Simulation summary

PBE+D3(BJ) predicts that a sheet of BaZrTe6 [Amm2] (1 layer) (remark: doubtful) has a cleaving energy of 0.5 J/m2.
hybrid DFT (HSE06) predicts that trigonal Li3YBi2 intermetallic [P-3m1] has a calculated energy gap of 0.1 eV.
PET-OMAD-S (machine-learned potential) gives half-Heusler LuNiSb [F-43m] a GH of 54.21 GPa, a Hill Young's modulus EH of 139.2 GPa, a C11 of 205.3 GPa, a C12 of 57.95 GPa, a C44 of 44.07 GPa and a VRH Poisson's ratio of 0.283.
DFT (PBEsol) gives rhombohedral ZrTiSi (zirconium titanium silicide) [R3m] a minimum optical phonon frequency ω_min at the Γ point (imaginary modes negative) of 211.6 cm^-1.
r2SCAN+U+V gives monoclinic CoF3 (cobalt fluoride) [C2/c] (element: Co) a mean r2SCAN linear-response U of 5.68 eV and a mean extended Hubbard parameter V for metal–ligand pairs (r2SCAN, linear response) of 1.25 eV.
In the lab, TeO2 (alpha-TeO2 (paratellurite), P41212) shows a smallest direct gap of 3.79 eV (powder, diffuse reflectance spectroscopy). In the lab, TeO2 (tetragonal, P41212) shows a density of 5.99 g/cm³ (298 K, X-ray density). hybrid DFT (HSE06) gives TeO2 [P21/c] a calculated direct band gap of 3.72 eV and a crystal density of 5.24 g/cm3.
DFT (PBE) gives In2YAlN4 [Cm] a minimum optical phonon frequency ω_min at the Γ point (imaginary modes negative) of 94.27 cm^-1.
DFT (r2SCAN) gives the (211) surface of Nb5SiSb2 [I4/mcm] a surface formation energy of 1.7 J/m2.
DFT (PBEsol) predicts that hexagonal La3RhIn5 intermetallic [P-62m] has an intrinsic (phonon-limited) resistivity along the easy transport direction at 300 K of 69.98 micro-ohm cm, a maximum-to-minimum directional resistivity ratio of 2.04, a phonon contribution to the electrical resistivity at 77 K (Ziman formula) of 17.65 micro-ohm cm, a phonon-limited TCR at 300 K of 0.344 % per K, a τ_Drude(300 K) of 9.6 fs and a plasma frequency (PBEsol) of 2.45 eV.
DFT (PBEsol) gives the (001) surface of OsSe2 [Pa-3] (11.9 Å film) (remark: doubtful: the gap is so narrow that the bands may be crossed or inverted) a calculated lowest direct band-gap energy E_dir of 0.131 eV.
As measured, Pb(OH)2 (phase not stated) has a density of 5.69 g/cm³. r2SCAN+rVV10 gives monoclinic Pb(OH)2 [Cc] a crystal density of 6.85 g/cm3 and an E_coh of 3.79 eV per atom.
HSE06@PBE gives trigonal SrAs2O6 [P-31m] a calculated lowest direct band-gap energy E_dir of 5.603 eV.
DFT (r2SCAN) gives monoclinic CuZrTe2 (copper zirconium telluride) [Pm] a crystal density of 6.66 g/cm3, a ΔE vs. competing phases of 188 meV/atom, an E_coh of 4.14 eV per atom and an electronic density of states at the Fermi level N(EF) of 0.25 per eV per atom.
DFT (r2SCAN) gives fluorite-type NbH2 [Fm-3m] (-2.4% [001] uniaxial strain) a minimum optical phonon frequency ω_min at the Γ point (imaginary modes negative) of 1054 cm^-1, a phonon resistivity ρph perpendicular to c at T = 300 K of 12.58 micro-ohm cm, a c-axis resistivity due to electron-phonon scattering at 300 K of 15.38 micro-ohm cm, an EPC constant λ of 0.472 and a mean free path of electrons at 300 K of 6.577 nm.
DFT (PBE) gives cubic ordered AlSb0.75As0.25 [P-43m] (remark: doubtful: the k-mesh, or the interpolation on it, may be too coarse) a static dielectric constant of 13.
r2SCAN+rVV10 predicts that CsRbCl2 [R-3m] has a magnetic moment per atom of 0.0 Bohr magnetons per atom.